First-principles data

According to r2SCAN meta-GGA, CaAgGa intermetallic (No. 187) has a volume-specific absorption cross-section σ_abs/V of a small sphere in H₂O (400–700 nm) of 27 μm²/μm³ and a volume-specific absorption cross-section σ_abs/V of a small sphere in H₂O (700–1350 nm) of 6.7 μm²/μm³.

At the r2SCAN meta-GGA level, CaTa4O11 (P6322) shows a hydrostatic pressure coefficient of the energy gap of 19.7 meV/GPa, a calculated hydrostatic deformation potential of the gap (dE_g/dlnV) of -3.70 eV, a calculated volume deformation potential of the minimum direct band gap of -3.67 eV and a bulk modulus of 188 GPa.

At the r2SCAN meta-GGA level, Y4Ga2Sn5 intermetallic (No. 10) shows a L* (CIELAB colour) of 80, a CIE a* of 0.00, a CIE 1976 b* coordinate of 0.00 and a metric chroma C*_ab of 1.

At the r2SCAN + spin-orbit coupling level, C4H5CdN3O6 (P21/c) shows a VB spin splitting of 0.00 meV, a k-linear spin-splitting coefficient of the valence band of 0.00 eV Å, a SOC-induced conduction-band spin splitting of 0.00 meV and a conduction-band spin-splitting coefficient α of 0.00 eV Å.

At the r2SCAN + spin-orbit coupling level, silver manganese telluride (AgMn2Te4) (No. 227) shows a spin-only saturation magnetization μ₀M_s of 0.43 T.

According to r2SCAN meta-GGA, the (100) surface of LaInO (P4/nmm) (ending in half a plane of LaInO over LaInO) has a mean in-plane tensile surface stress of -0.5 N/m.

At the r2SCAN + spin-orbit coupling level, Ba2ScO3Br (No. 129) shows a VB spin splitting of 0.00 meV, a k-linear spin-splitting coefficient of the valence band of 0.00 eV Å, a SOC-induced conduction-band spin splitting of 0.00 meV and a conduction-band spin-splitting coefficient α of 0.00 eV Å.

According to HSE06 hybrid DFT, LuFeTeO6 (No. 163) has a calculated minimum direct energy gap of 3.94 eV and a calculated E_g (with SOC) of 3.88 eV.

According to r2SCAN meta-GGA, La6Mg3N (R-3m) has a ρλ along the worst axis of 40.2 ×10⁻¹⁶ Ω m² and a current spin polarisation P of 13 %.

At the r2SCAN meta-GGA level, iron nickel silicide (Fe2Ni9Si) (No. 123) shows a V/N of 10.7 Å³/atom.

At the r2SCAN meta-GGA level, a random alloy of Mg0.5Zn0.5WO4 (P2/c) shows an E_f of -2.40 eV/atom.

According to r2SCAN + spin-orbit coupling, p-type transport in CuTe2Br (No. 14) (remark: The undoped crystal's own electrons and holes change the coefficient by 10 μV/K or more up to 10¹⁸ per cm³ at 600 K and up to 10²⁰ at 900 K, and the second set's often at heavier doping and lower temperature too. Those values, of which some even have their sign reversed, hang on the gap, and on giving electrons and holes the same relaxation time. r2SCAN usually makes a gap too narrow. HSE06 gives these bands a gap of 1.25 eV) has a Seebeck coefficient α for a doping density of 1e+18/cm³ at 900 K of -200 μV K⁻¹, a Seebeck coefficient α for a doping density of 1e+19/cm³ at 900 K of 96 μV K⁻¹, a Seebeck coefficient α for a doping density of 1e+20/cm³ at 900 K of 372 μV K⁻¹ and a Seebeck coefficient α for a doping density of 1e+21/cm³ at 900 K of 188 μV K⁻¹.

At the r2SCAN meta-GGA level, the (30-31) surface plane of tantalum tungsten carbide (TaW3C4) (No. 187) shows a surface energy per unit area of 3.53 J/m².

According to r2SCAN meta-GGA, Hf3BN2 (Immm) has an average second-order on-site IFC of Hf atoms of 251 N/m, an average second-order on-site IFC of B atoms of 260 N/m and an average second-order on-site IFC of N atoms of 185 N/m.

According to r2SCAN+rVV10, C5H6ClN3O (P21/c) has a size of the Cl NMR quadrupolar coupling C_Q of 66.1 MHz and a highest-frequency Cl NQR line of 33.2 MHz.

At the r2SCAN meta-GGA level, LaOS (Cmce) (at 600 K) shows a phonon thermal conductivity of 2.9 W m⁻¹ K⁻¹, a k_L (no isotope scattering) of 2.9 W m⁻¹ K⁻¹, a phonon thermal conductivity for a grain size of 100 nm of 2.3 W m⁻¹ K⁻¹, a phonon thermal diffusivity of 1.4 mm²/s, an isochoric heat capacity Cv of 2.05 MJ/(m³ K) and an anharmonic linewidth/frequency (heat-capacity-weighted, %) of 4.8.

At the r2SCAN+rVV10 level, barium zirconium sulfide (Ba2Zr3S8) (No. 12) shows a vibrational contribution to the free energy at 50 K of 34 meV/atom, a vibrational contribution to the free energy at 100 K of 31 meV/atom, a vibrational contribution to the free energy at 200 K of 12 meV/atom, a vibrational contribution to the free energy at 298 K of -17 meV/atom, a vibrational contribution to the free energy at 600 K of -147 meV/atom and a vibrational contribution to the free energy at 1000 K of -379 meV/atom.

At the WC level, aluminum vanadium oxide (AlVO4) (No. 13) shows a calculated electronic band gap of 1.50 eV.

At the r2SCAN meta-GGA level, LaPtCuAl5 intermetallic (No. 44) shows an average interband dielectric loss factor ε″ over the 800–2500 nm band of 29.

According to HSE06 hybrid DFT, SnTi3CGe3 (P3m1) has a wavenumber of the lowest-lying optical phonon at the Brillouin zone centre (negative if imaginary) of -94.01 cm^-1.

At the r2SCAN+rVV10 level, thallium rhodium chloride (Tl5Rh2Cl12) (No. 12) shows an E_f of -1.02 eV/atom.

At the WC level, a Mn dopant on a Bi site (Mn_Bi) (5-fold site) in AuSnBi2 intermetallic (No. 129) (1/16 substitution) shows a density of electronic states g(E) within roughly 0.4 eV on either side of the Fermi level of 0.556 states/eV per atom, a spin polarisation near the Fermi level of -3.00 %, a net spin magnetisation per cell of 3.703 Bohr magnetons and a largest single-site spin moment (m_max) of 3.843 Bohr magnetons.

At the r2SCAN+rVV10 level, calcium plutonium telluride (Ca4PuTe5) (No. 139) shows a per-atom electron population of the occupied Pu(6d) states of 2.0, a per-atom electron population of the occupied Pu(5f) states of 5.7, a normalized first moment of the occupied Pu 5f projected density of states about E_F of -0.69 eV, a per-atom electron population of the occupied Te(5s) states of 1.8, a normalized first moment of the occupied Te 5s projected density of states about E_F of -11.93 eV and a per-atom electron population of the occupied Te(5p) states of 5.1.

According to r2SCAN meta-GGA, the (011) surface plane of platinum scandium oxide (Pt2Sc2O7) (No. 74) (remark: may be polar) has a surface energy per unit area of 1.58 J/m².

According to r2SCAN meta-GGA, LiTiNiAl intermetallic (No. 216) has an energy above the hull (EAH) of 0.0 meV/atom, a cohesive energy of the solid of 4.11 eV/atom and a ρ of 4.55 g cm⁻³.

At the r2SCAN + spin-orbit coupling level, LaCoIr intermetallic (No. 12) shows an orbital moment μ_L of La for b-axis magnetisation of -0.002 Bohr magnetons and an orbital moment μ_L of Co for b-axis magnetisation of 0.093 Bohr magnetons.

According to r2SCAN+U, Mn2SiO4 (R-3) has a modulus of elasticity in shear of 22 GPa and an elastic modulus (E) of 61 GPa. When Mn2SiO4 (Pnma) is measured, the shear modulus is 53.1 GPa (single crystal, 295 K, Brillouin spectroscopy).

According to r2SCAN with hybrid band edges, amorphous P0.8Al0.2O2.3/gallium nitride (remark: a learned potential made the glass; this method failed a lab check: barrier for electrons) has a ΔE_c (barrier for electrons) of 5.12 eV.

At the r2SCAN meta-GGA level, the (100) surface plane of platinum gallium sulfide (PtGaS) (No. 4) (11.0 Å thick film) shows an average distance from each atom to its closest neighbor of 2.351 Å, a slab thickness d between the centres of the outermost atoms of 9.343 Å and a minimum distance between any two atoms of 2.246 Å.

At the HSE06 + spin-orbit coupling level, electrons in Ba3SrCa2Te6 (C2/m) shows a largest ratio of power factor to scattering time at 300 K of 10 ×10¹⁰ W/(m K² s), a largest ratio of power factor to scattering time at 600 K of 27 ×10¹⁰ W/(m K² s) and a largest ratio of power factor to scattering time at 900 K of 46 ×10¹⁰ W/(m K² s).

At the r2SCAN meta-GGA level, zeta-Nb2O5 shows a ρ of 5.22 g cm⁻³, a formation energy with respect to competing phases of -75 meV/atom and a cohesive energy of the solid of 6.76 eV/atom. As measured, it has a density of 5.29 g/cm³ (B, X-ray). As measured, Nb2O5 (phase not stated) has a cohesive energy of 6.85 eV per atom (atomization enthalpy at 298 K, from measured heats, thermochemical cycle).

According to r2SCAN meta-GGA, calcium indium tantalum oxide (CaInTaO5) (No. 15) has a calcium electric field gradient (V_zz) of 4.98 ×10²¹ V/m², an asymmetry parameter η of the Ca EFG tensor of 0.43, a size of the Ca NMR quadrupolar coupling C_Q of 4.91 MHz, a highest-frequency Ca NQR line of 1.03 MHz, an indium electric field gradient (V_zz) of 7.71 ×10²¹ V/m² and an asymmetry parameter η of the In EFG tensor of 0.56.